First-principles data

formula; symmetry; case; theory; result; experimental value
tetragonal Hf₂Ag; I4/mmm, no. 139; -; r2SCAN; average volume per atom 20.4 A^3/atom; -
tetragonal CsK₂Pd₂H₃; I4/mmm, no. 139; -; HSE06; calculated direct band gap 1.71 eV; -
rhombohedral Ba₂N; R-3m, no. 166; under biaxial strain of +3% in the (0001) plane, other dimensions fixed; PBEsol; lowest optical phonon frequency at Γ (imaginary shown as negative) 57.28 cm^-1; -
monoclinic SbAsO₄; P2₁/m, no. 11; window: 700 1400; PBEsol; "Raman shift of the strongest line from 700 to 1400 cm⁻¹ 842 cm^-1; absolute Raman efficiency of the dominant line in the 700–1400 cm⁻¹ window 1444.2 10⁻⁹ per cm and steradian; differential Raman cross-section per unit volume summed over all non-LO lines between 700 and 1400 cm⁻¹ 1555.3 10⁻⁹ per cm and steradian; integrated intensity of the strongest Raman peak between 700 and 1400 cm⁻¹ relative to the whole spectrum 41 %; maximum phonon frequency ω_max at the Gamma point (no NAC) 850 cm^-1"; -
cubic LiCrO₂; Fd-3m, no. 227; -; r2SCAN+U; formation energy -2.41 eV per atom; -
trigonal TiSiC₂; P3m1, no. 156; -; PET-MAD-S 1.6 (machine-learned potential); average volume per atom 11.7 A^3/atom; -
trigonal ordered Ga₀.₅Al₀.₅N; P3m1, no. 156; -; LDA; hole effective mass mh* harmonically averaged over directions 0.699 m_e; -
BaMg2RhH8; Pmmm; -; r2SCAN+rVV10; "lowest plasma energy Ep over electric-field directions 3.37 eV; α_sol (flat surface) 58 %; −ε1/ε2 at 633 nm 0.00; power reflection coefficient at 633 nm 18 %; visible light transmission (VLT) at 10 nm film thickness 91 %; reflectance difference between polarizations at 633 nm 43 points"; -
Li4MnCl6F; I-4m2; -; r2SCAN; "mass density 2.03 g/cc; decomposition energy ΔEd (compound minus competing phases) 53 meV/atom; cohesive energy per atom 3.48 eV per atom"; -
NaMn2F5; Cmcm; -; r2SCAN+U; "mass density 3.19 g/cc; decomposition energy ΔEd (compound minus competing phases) 34 meV/atom"; -
tetragonal CdIn₄I₂Br₄; P4/mnc, no. 128; -; an optimally tuned hybrid (PBE-based); "optimally tuned αSR 43.5 %; Wannier function spread (tuning orbital) 2.67 Å²"; -
AuPbBi; F-43m; -; r2SCAN; average volume per atom 28.7 A^3/atom; -
cubic WSTe; F-43m, no. 216; -; PBEsol; average volume per atom 21.8 A^3/atom; -
trigonal AgSn₄Te₄I; P3m1, no. 156; -; r2SCAN+rVV10; calculated direct band gap 0.64 eV; -
Al3P2As; P3m1; -; PBEsol; "length of lattice vector a 3.917 angstrom; lattice parameter c 9.598 angstrom; mass density 2.836 g/cc; average nearest-neighbor distance 2.382 angstrom"; -
tetragonal MoO₂; -; -; r2SCAN+U; "mass density 6.13 g/cc; decomposition energy ΔEd (compound minus competing phases) -95 meV/atom; electronic density of states at the Fermi level N(EF) 0.10 per eV per atom"; MoO2 (monoclinic (distorted rutile), P21/c): density 6.5 g/cm³
Li2ZrN2; P-3m1; +1.6% biaxial strain in the (0001) plane; PBEsol; "hole effective mass mh* harmonically averaged over directions 0.486 m_e; polycrystalline shear modulus in the Voigt-Reuss-Hill approximation 114.0 GPa; E_VRH 264.5 GPa; C11 335.2 GPa; C12 52.94 GPa"; -
tetragonal B₂AsSb; P-4m2, no. 115; ε_biax = +3.6% in the (001) plane; PBEsol; relative change in the (001) interplanar spacing -2.113 %; -
monoclinic ordered Sn₀.₅Ge₀.₅Te(010); Cm, no. 8; 6.4 Å thin film; revPBE; surface ionization potential (IP) 4.65 eV; -
Pb3InTe4; Fm-3m; -; HSE06; calculated direct band gap 0.48 eV; -
ZrNiGa; P-62m; -; r2SCAN+rVV10, from the Fermi surface; mean plasma energy ħω_p 2.88 eV; -
tetragonal K₂PdCl₄; P4/mmm, no. 123; -; PBEsol; average volume per atom 28.6 A^3/atom; volume 28.77 Å³/atom (diffraction)
calcite-type ScBO3; R-3c; at 1.5 GPa; PBEsol; "lowest optical phonon frequency at Γ (imaginary shown as negative) 172.8 cm^-1; mean κ_lat (T = 300 K) 15.70 W m⁻¹ K⁻¹; κL perpendicular to c at room temperature 16.25 W m⁻¹ K⁻¹; κL along the c axis at room temperature 14.60 W m⁻¹ K⁻¹; average lattice thermal conductivity of the isotopically pure crystal at room temperature 15.82 W m⁻¹ K⁻¹"; ScBO3 (R-3c) at ambient pressure: thermal conductivity 23 W/(m K) (along c, 300 K, absolute steady-state longitudinal heat flow)
rhombohedral Cu₃NiS₈; R-3, no. 148; -; r2SCAN; magnetic moment 0.10 μB per atom; -